Formation energy: calculated and measured

spinel CdFe2O4. Calculations give -1.139 eV/atom with DFT-PBE, -1.553 eV/atom with hybrid DFT (HSE06) and -1.162 eV/atom with DFT-PBEsol. In the lab it is -1069.8 kJ/mol, or -1.584 eV/atom (formation enthalpy) and -1065 kJ/mol, or -1.5769 eV/atom (formation enthalpy, 298 K).

heazlewoodite (Ni3S2). Calculations give -0.563 eV/atom with DFT (LDA), -0.47 eV/atom with DFT-PBEsol and -0.432 eV/atom with DFT (r2SCAN). In the lab it is -216.31 kJ/mol, or -0.44838 eV/atom (formation enthalpy, 298 K) and -47.7 kcal/mol, or -0.414 eV/atom (formation enthalpy, 298 K).

tetragonal U3Si. Calculations give -0.207 eV/atom with DFT (LDA), -0.316 eV/atom with PBE0 and -0.237 eV/atom with DFT-PBEsol. Experiment gives -22 kcal/mol, or -0.239 eV/atom (formation enthalpy, 298 K), -105 kJ/mol, or -0.271 eV per atom (formation enthalpy, at 298 K, by calorimetry) and -100 kJ/mol, or -0.27 eV/atom (formation enthalpy, fluorine bomb calorimetry).

rock-salt HfN. Calculations give -2.191 eV/atom with DFT (LDA), -1.76 eV/atom with hybrid DFT (HSE06) and -1.738 eV/atom with PBE0. Experiment gives -373.6 kJ/mol, or -1.936 eV/atom (formation enthalpy, 298 K, Kubaschewski thermochemical tables), -88.24 kcal/mol, or -1.913 eV/atom (formation enthalpy, cubic), -374 kJ/mol, or -1.938 eV/atom (formation enthalpy, 298 K) and -88.2 kcal/mol, or -1.91 eV/atom (formation enthalpy, B1, 298 K).

gamma-FeO(OH) (Cmc21). Calculations give -1.413 eV/atom with DFT (r2SCAN), -1.135 eV/atom with DFT-PBE and -1.446 eV/atom with r2SCAN+rVV10. Measurements give -549.6 kJ/mol, or -1.424 eV per atom (formation enthalpy, at 298 K, by acid-solution calorimetry).

Re5Si3 (I4/mcm). Calculations give -0.058 eV/atom with a learned potential, on a structure that the potential relaxed and DFT didn't, by a learned potential, on a structure that it relaxed and DFT didn't. Measurements give -157.3 kJ/mol, or -0.2038 eV/atom (formation enthalpy, tetragonal, 298 K, uncertainty 62.8 kJ/mol).

red ZnP2. Calculations give -0.326 eV/atom with hybrid DFT (HSE06), -0.331 eV/atom with DFT (r2SCAN) and -0.241 eV/atom with DFT-PBEsol. Measurements give -101.7 kJ/mol, or -0.3513 eV/atom (formation enthalpy, tetragonal, 298 K).

Al2Se3 (Cc). Calculations give -0.807 eV/atom with DFT-PBEsol, -1.045 eV/atom with r2SCANh and -1.006 eV/atom with DFT (r2SCAN). Experiment gives -566.8 kJ/mol, or -1.175 eV/atom (formation enthalpy, powder, 298 K, tabulated standard enthalpy of formation) and -569 kJ/mol, or -1.18 eV/atom (formation enthalpy, 298 K, thermochemical tables).

otavite (CdCO3). Calculations give -1.612 eV/atom with DFT (LDA), -1.42 eV/atom with DFT-PBEsol and -1.422 eV/atom with hybrid DFT (HSE06). In the lab it is -750.6 kJ/mol, or -1.556 eV/atom (formation enthalpy, otavite, 298 K), -749.1 kJ/mol, or -1.5527 eV/atom (formation enthalpy, otavite, 298 K) and -747 kJ/mol, or -1.55 eV/atom (formation enthalpy, G0_1, 298 K).

rutile VO2. Calculations give -2.569 eV/atom with hybrid DFT (HSE06), -2.767 eV/atom with DFT (LDA) and -2.344 eV/atom with DFT-PBE. Experiment gives -713 kJ/mol, or -2.46 eV/atom (formation enthalpy, tetragonal).

Zr5Si4 (P41212). Calculations give -0.984 eV/atom with DFT-PBEsol and -0.951 eV/atom with DFT (r2SCAN). Experiment gives -195.3 kcal/mol, or -0.941 eV/atom (formation enthalpy, 298 K).

C15 NbCo2 (Fd-3m). Calculations give -0.25 eV/atom with DFT (LDA), -0.163 eV/atom with DFT-PBE and 0.003 eV/atom with PBE0. Measurements give -13.7 kcal/mol, or -0.198 eV/atom (formation enthalpy, 298 K).

calcite-type CoCO3. Calculations give -1.542 eV/atom with PBE0, -1.086 eV/atom with DFT-PBE and -1.383 eV/atom with DFT (r2SCAN). In the lab it is -713 kJ/mol, or -1.48 eV/atom (formation enthalpy, 298 K), -713 kJ/mol, or -1.478 eV/atom (formation enthalpy, 298 K), -722.7 kJ/mol, or -1.498 eV/atom (formation enthalpy, powder, 298 K, tabulated standard enthalpy of formation) and -172.39 kcal/mol, or -1.4951 eV/atom (formation enthalpy, 298 K).

KVO3 (Pbcm). Calculations give -2.366 eV/atom with DFT-PBE, -2.543 eV/atom with DFT (r2SCAN) and -2.414 eV/atom with hybrid DFT (HSE06). Experiment gives -1170 kJ/mol, or -2.425 eV/atom (formation enthalpy, orthorhombic).

CaMgSiO4 (Pnma). Calculations give -3.172 eV/atom with DFT (r2SCAN). Experiment gives -528.7 kcal/mol, or -3.275 eV/atom (formation enthalpy, monticellite, single crystal, 298 K), -540.6 kcal/mol, or -3.349 eV/atom (formation enthalpy, monticellite, 298 K) and -2261.9 kJ/mol, or -3.349 eV/atom (formation enthalpy, 298 K).

PrRhO3 (Pnma). Calculations give -2.382 eV/atom with r2SCAN+rVV10 and -2.346 eV/atom with DFT (r2SCAN). Measurements give -1176 kJ/mol, or -2.437 eV per atom (formation enthalpy, extrapolated from measurements at 875 to 1,325 K, at 298 K, from a solid-state electrochemical cell).